DFT results

- MgAg2TeSe4 in Imma, Li incorporated on the Mg sublattice (Li_Mg), 1 out of 4: HSE06 hybrid DFT density of states within about 0.4 eV of the Fermi energy 0.260 states/eV per atom
- La2AgGa3Al4 in P-4m2: r2SCAN meta-GGA La-5d N(E_F) per eV per La atom 0.36, La-4f N(E_F) per eV per La atom 0.082, Ag-4d N(E_F) per eV per Ag atom 0.027, Ga-4s N(E_F) per eV per Ga atom 0.031, Ga-4p N(E_F) per eV per Ga atom 0.17, Al-3p N(E_F) per eV per Al atom 0.12
- Nb3Mo2Cu in P4/mmm: HSE06 hybrid DFT bulk modulus B_0 198 GPa
- R-3m NaHoS2(10-14) on F-43m GaAs(100): r2SCAN+rVV10 work of separation 0.830 J/m², d_min (film–substrate) 2.49 angstrom, interfacial dipole shift -1.24 eV
- GeSi2O6 in C2/c, N incorporated on the O sublattice (N_O), crystallographic site 8f, atomic coordinates (0.11, 0.3, 0.15): r2SCAN with HSE06 band edges (remark: further charges may be stable) PL FWHM (300 K, hole capture, initial charge -1) 0.79 eV
- CrNi5Sb in P4/mmm: r2SCAN meta-GGA (remark: metallic, and in good metals electrons carry most of the heat) B/G ratio 2.43, compressional wave velocity 5.50 km/s, v_t 2.83 km/s, mean acoustic wave velocity 3.17 km/s, Debye temperature 403 K, glass limit of κ_lat 1.1 W/(m K)
- Sr2LaNpO6 in P2_1/c: r2SCAN+U cell volume per atom 16.2 A^3/atom
- NbIr3 in Pm-3m: OFR2 density of states within about 0.4 eV of the Fermi energy 0.432 states/eV per atom
- GePSe in Pnna: r2SCAN+rVV10 mean atoms-in-molecules (AIM) charge on Ge 0.83 e, mean atoms-in-molecules (AIM) charge on P -0.29 e, mean atoms-in-molecules (AIM) charge on Se -0.54 e
- La2Pd3PtSn4 in P-4m2: r2SCAN meta-GGA imaginary part of the interband dielectric function at 3 eV 9.0, imaginary part of the interband dielectric function at 5 eV 8.0
- silica in P6_222, under uniaxial strain of +1.6% in the [0001] direction: HSE06@PBE theoretical direct gap E_g,dir 7.645 eV; vs measured: unstrained SiO2 (P42/mnm): optical gap = 8.75 eV (single crystal, 290 K, optical absorption threshold)
- CaPaNb2O8 in I-4: r2SCAN meta-GGA n-type DOS effective mass 11 mₑ, conduction band effective density of states N_c at 300 K 9.7e+20 cm^-3, energy separation to the next conduction band of the same spin 0.02 eV, effective hole mass 27 mₑ, hole density-of-states effective mass 16 mₑ, hole effective density of states (Nv) at 300 K 1.6e+21 cm^-3
- VSiO3 in C2/c: r2SCAN+U (remark: without LO-TO splitting) highest phonon wavenumber at q = 0 (without LO–TO splitting) 1054 cm-1
- NbRhSb in F-43m: r2SCAN meta-GGA Nb–Rh nearest-neighbor distance 2.68 angstrom, Rh–Sb nearest-neighbor distance 2.68 angstrom
- MgCdS2 in I41/amd: r2SCAN meta-GGA root-mean-square displacement of Mg along one axis at 0 K 0.062 angstrom, root-mean-square displacement of Cd along one axis at 0 K 0.042 angstrom, root-mean-square displacement of S along one axis at 0 K 0.053 angstrom
- La4BiSbSe2 in P2/m: r2SCAN+rVV10 DOS at E_F with SOC 0.45 per eV per atom
- 15R-silicon carbide in R3m, Al incorporated on the C sublattice (Al_C), on the 3a site, fractional coordinates 0, 0, 0.05: HSE06 hybrid DFT (3+/2+) CTL below the CBM 2.37 eV, (2+/+) CTL above the VBM 0.80 eV, (2+/+) CTL below the CBM 2.06 eV
- MoNi2Pt5 in Pbam: r2SCAN meta-GGA density of states at the Fermi energy 0.90 per eV per atom
- alpha-lead(II) oxide in P4/nmm: r2SCAN and r2SCAN+rVV10 highest LO frequency of the IR-active modes 491 cm-1
- (001)-oriented InHBr surface in C2/m, slab thickness = 4.5 Å: MVS surface ionization energy 5.86 eV
- silicon telluride in C2/c: perturbation theory (r2SCAN) high-frequency dielectric constant used as input to AMSET 7.5
- double perovskite Ba2CaMoO6, electron carriers: HSE06 + spin-orbit coupling S (300 K, doping 1e+18 cm⁻³) -594 μV K⁻¹, S (300 K, doping 1e+19 cm⁻³) -397 μV K⁻¹, S (300 K, doping 1e+20 cm⁻³) -207 μV K⁻¹, S (300 K, doping 1e+21 cm⁻³) -67 μV K⁻¹
- Ni3Pt in I4/mmm: r2SCAN meta-GGA ħω_p (intraband, unscreened) 6.34 eV, lowest of the three principal unscreened plasma energies 6.14 eV, negative of the ratio of the real to the imaginary part of the permittivity at 633 nm 0.57, solar energy absorption of an opaque layer 27 %, daylight transmission at 10 nm thickness 17 %, spectral width of the hyperbolic regime 0.00 eV
- TaTi2Ru3 in P4/mmm: r2SCAN meta-GGA lowest q = 0 optical phonon frequency ν_opt (minus sign if imaginary) 96.49 cm-1